Computed values

We ran PBEsol+D4 on RbIBr2 (#166) (remark: without LO-TO splitting) and found that its highest optical phonon frequency at Γ is 171 cm^-1.
When Pt7Ag (#225) is calculated with GGA-PBEsol (remark: without LO-TO splitting), the highest optical phonon frequency at Γ is 218 cm^-1.
When Mg2TiO4 (#55) is calculated with r²SCAN (remark: without LO-TO splitting), the highest optical phonon frequency at Γ is 731 cm^-1. Experimentally, Mg2TiO4 (alloy, Fd-3m) has a highest zone-centre phonon of 728 cm⁻¹ (Raman spectroscopy).
When TaRu5Si4 (#123) (at 4 GPa) is calculated with PET-MAD-S 1.6 (machine-learned potential) (remark: without LO-TO splitting), the highest optical phonon frequency at Γ is 444 cm^-1.